Computed values

Crystal  Symmetry  Case  Method  Bulk modulus [GPa]  lab value
Pd3NiSi2Ge2  Pm  -  PET-OMat-S (machine-learned potential)  135  -
Nb2TiMo  P4/mmm  on the lattice of Nb2WMo  PET-OMat-S (machine-learned potential)  169  -
Ca4Bi2Te  I-42d  -  r2SCAN+rVV10  39  -
Li6WN4  P42/nmc  -  r2SCAN  90  -
YHf2Rh3  P4/mmm  -  HSE06  152  -
NiPdZn5  P4/mmm  -  r2SCAN  120  -
CaYTeSe  R3m  -  r2SCAN+rVV10  60  -
Mg2Pd8Zn  P4/mmm  -  HSE06  126  -
BaMgSn2Te4  P2/m  -  PET-OMAD-S (machine-learned potential)  37  -
Be5Cu  F-43m  -  HSE06  130  -
MgPd5S  P4/mmm  -  r2SCAN  149  -
CaMoF5  P21/c  -  r2SCAN+U  42  -
Ba3AlSb2O9  P-3m1  -  r2SCAN  155  -
tetragonal Zn2TiO4  -  -  r2SCAN  179  Zn2TiO4 (alloy, Fd-3m): bulk modulus = 162 GPa (synchrotron XRD in a diamond-anvil cell)
La2Mg4IrPt  Amm2  -  r2SCAN  64  -
Sc2TiInC  P4/mmm  -  r2SCAN  117  -
ceria (CeO2)  Fm-3m  -  rVV10+U  182  bulk modulus = 230 GPa (fluorite, pressure derivative 4, diamond anvil cell compression)
C6H12Cl2MnN4O2  P21/c  -  r2SCAN+rVV10  17  -
Pt3AgSi6  R-3m  -  MACE-MPA-0 (machine-learned potential)  113  -